DFT results

At the r²SCAN level, Pt5Be4Zn (P4/mmm) shows a theoretical band gap of 0.00 eV.

At the r2SCANh level, Ag15ZnSiP15N32 (P1) shows a theoretical band gap of 3.03 eV.

Experimentally, Sr2VO4 (I4/mmm) has a band gap of 0.2 eV (film, optical conductivity). At the AM05 level, K2NiF4-type Sr2VO4 (ε_biax = +1.6% in the (100) plane) shows a theoretical band gap of 0.00 eV.

At the HSE level, AcH(CN2) (P2_1/m) shows a theoretical band gap of 4.56 eV.

At the HSE level, KInF3 (C2/m) shows a theoretical band gap of 3.89 eV.

In experiments on ZnO (F-43m), the band gap is 3.27 eV (zinc blende). At the HSE level, ZnO (F-43m) shows a theoretical band gap of 2.38 eV.

At the HSE level, double perovskite LiLa2MoO6 shows a theoretical band gap of 1.68 eV.

At the HSE level, Zr2GaB (R-3m) (+1% biaxial strain in the (11-20) plane) shows a theoretical band gap of 0.00 eV.

According to r²SCAN, Mn3Zn22 (C2/m) has a theoretical band gap of 0.00 eV.

Experiment gives unstrained Cd4HgTe5 (alloy, F-43m) a band gap of 1.05 eV (300 K, optical transmission). According to HSE, Cd4HgTe5 (R3m) (shear strain of +4.5% between the [11-20] and [0001] directions) has a theoretical band gap of 0.92 eV.

At the HSE level, Ca2NiCuAs2 (P-6m2) shows a theoretical band gap of 0.00 eV.

According to HSE, ScTi2B6 (P6/mmm) has a theoretical band gap of 0.00 eV.